Simulation summary

MgPbSeS [No. 109] was studied in PET-MAD-S 1.6 (machine-learned potential) (remark: without LO-TO splitting), where its highest Γ-point phonon frequency equals 286 1/cm.
Na$_{3}$Y$_{2}$ScS$_{6}$ [No. 12] was studied in r2SCAN, where its VB1–VB2 splitting equals 0.00 eV.
Within N12-SX, a (110) film of LiCl (around 12 angstroms thick, outermost lithium swapped out for sodium) is found to have an ionization potential of 5.89 eV.
Within r2SCAN, MgAl2(AsO4)2(OH)2·8H2O [P-1] is found to have a C$_{11}$ of 133 GPa, a C$_{12}$ of 38.2 GPa, a C$_{13}$ of 32.8 GPa, a C$_{22}$ of 116 GPa, a C$_{23}$ of 22.5 GPa and a C$_{33}$ of 98.8 GPa.
ikunolite (Bi$_{4}$S$_{3}$) was studied in PBEsol, where its density equals 8.081 g cm⁻³, its mean nearest-neighbour distance equals 2.868 Å, its lattice constant a equals 4.156 Å, its lattice parameter c equals 38.42 Å and its average S-site bond length (first coordination sphere) equals 2.865 Å. Measurements on Bi4S3 (R-3m) find a density of 7.97 g/cm³ (ikunolite) and a = 4.15, c = 39.19 Å (diffraction).
Within r²SCAN+rVV10, Ni$_{2}$Ge$_{3}$O$_{8}$(100) surface [No. 12] (thickness t = 4.7 Å) is found to have a net spin moment of 0.31 μB/atom.
Within r2SCAN, Ca$_{4}$SnS$_{5}$ [No. 79] is found to have a distance to the convex hull of 32 meV per atom, a cohesion energy of 4.67 eV per atom, a density of 3.09 g cm⁻³ and a SOC-corrected formation energy of -2.031 eV per atom.
Within r²SCAN+U, NiFe$_{2}$Ti$_{3}$(PO$_{4}$)$_{6}$ [No. 1] is found to have a distance to the convex hull of 18 meV per atom and a density of 3.36 g cm⁻³.
Within r2SCAN, Ba3Rh4Sn4 [I-43m] is found to have a heat of formation of -0.67 eV per atom.
PtS [No. 131] was studied in r2SCAN, where its S$_{11}$ + S$_{12}$ at 0 K equals 5.86 1/TPa, its 0 K compliance matrix element S$_{13}$ equals -2.29 1/TPa and its 0 K compliance matrix element S$_{33}$ equals 4.93 1/TPa.
BaNbS3 [P63/mmc] was studied in r2SCAN, where its electric field gradient V$_{zz}$ at Ba equals 1.41 ×10²¹ V/m², its Ba quadrupolar asymmetry parameter η$_{Q}$ equals 0.00, its unsigned quadrupole coupling constant (QCC) of Ba equals 8.03 MHz, its highest pure quadrupole resonance frequency of barium equals 4.02 MHz, its electric field gradient V$_{zz}$ at Nb equals -13.0 ×10²¹ V/m² and its Nb quadrupolar asymmetry parameter η$_{Q}$ equals 0.00.
CuMg$_{2}$GaS$_{4}$ [No. 121] was studied in a calculation of effective masses (r²SCAN on HSE06's structure, without spin-orbit coupling), where its electron DOS mass equals 0.25 m0, its DOS effective mass m$_{d}$* for holes equals 7.13 m0, its average effective mass of holes equals 5.27 m0, its closest approach in energy of the next band to the lowest conduction band in the vicinity of the CBM equals 0.69 eV, its m*$_{e}$ along the lightest axis equals 0.25 m0 and its electron effective mass in the heaviest direction equals 0.28 m0.
Ac$_{3}$Mg$_{2}$VO$_{9}$ [No. 164] was studied in r2SCAN, where its distance to the convex hull equals 11 meV per atom, its cohesion energy equals 6.25 eV per atom, its density equals 8.25 g cm⁻³ and its SOC-corrected formation energy equals -3.293 eV per atom.
Mg$_{3}$Cu$_{8}$In [No. 156] was studied in r2SCAN, where its C$_{11}$ equals 165 GPa, its C$_{12}$ equals 88.8 GPa, its C$_{13}$ equals 72.6 GPa, its C$_{33}$ equals 184 GPa, its C$_{44}$ equals 32.3 GPa and its C$_{14}$ equals -0.9 GPa.
Within r²SCAN with HSE06 band edges, O on F's site in K5Y2Si4O13F [P21/m] (remark: further charges may be stable) is found to have a zero-phonon line for electron capture in charge state 0 of 4.52 eV, a reorganisation energy λ for electron capture by a centre of charge 0 of 1.41 eV, a ⟨ħω⟩ (e⁻ capture, initial q = 0) of 49 meV, a Huang–Rhys factor (lower bound) for electron capture in the 0 charge state of 28.9, a classical activation energy for non-radiative electron capture by a centre of charge 0 of 1.73 eV and a luminescence band maximum for radiative capture of an electron by the defect with charge 0 of 3.12 eV.
CaPbGa$_{2}$O$_{5}$ [No. 8] was studied in r2SCAN, where its bulk elastic modulus equals 133 GPa.
Ta$_{2}$SiO$_{7}$ [No. 5] was studied in r²SCAN+rVV10, where its density equals 6.91 g cm⁻³, its signed distance to the hull of all other phases (positive above) equals 11 meV per atom and its cohesion energy equals 7.24 eV per atom.
Within r²SCAN+rVV10, Ba2S6U [P42/nmc, no. 137] (remark: without LO-TO splitting) is found to have a highest Γ-point phonon frequency of 508 1/cm.
B1 RbI was studied in r²SCAN+SOC, where its spin-orbit splitting energy Δ$_{0}$ of the valence band equals 1.00 eV, its spin-splitting energy ΔE (VB) equals 0.00 meV, its valence-band spin-splitting coefficient α equals 0.00 eV Å, its energy separation of the spin-split conduction bands equals 0.00 meV and its spin-splitting parameter α of the conduction band equals 0.00 eV Å.
ordered La$_{3}$As$_{1.5}$P$_{0.5}$ [No. 8] (+1% [100] uniaxial strain) was studied in r2SCAN, where its lowest zone-center optical phonon frequency (negative if imaginary) equals 59.46 1/cm.
Within HSE06+SOC, holes in luzonite-type In$_{0.25}$Ga$_{0.75}$N is found to have a maximum power factor divided by relaxation time at 300 K of 24 ×10¹⁰ W/(m K² s), a maximum power factor divided by relaxation time at 600 K of 64 ×10¹⁰ W/(m K² s) and a maximum power factor divided by relaxation time at 900 K of 100 ×10¹⁰ W/(m K² s).
Within r2SCAN, Ag$_{3}$BeGaSnO$_{6}$ [No. 188] (spin-restricted) is found to have a density of 7.16 g cm⁻³ and a cohesion energy of 4.30 eV per atom.
glassy In$_{0.57}$Zn$_{0.29}$Al$_{0.14}$O$_{1.355}$ was studied in r²SCAN+rVV10 (remark: a learned potential made the glass), where its constant-volume specific heat (harmonic approximation, 500 K) equals 0.484 J/g·K and its constant-volume specific heat (harmonic approximation, 600 K) equals 0.498 J/g·K.
Ba$_{2}$Cu [No. 12] was studied in r²SCAN+rVV10, where its density equals 4.30 g cm⁻³.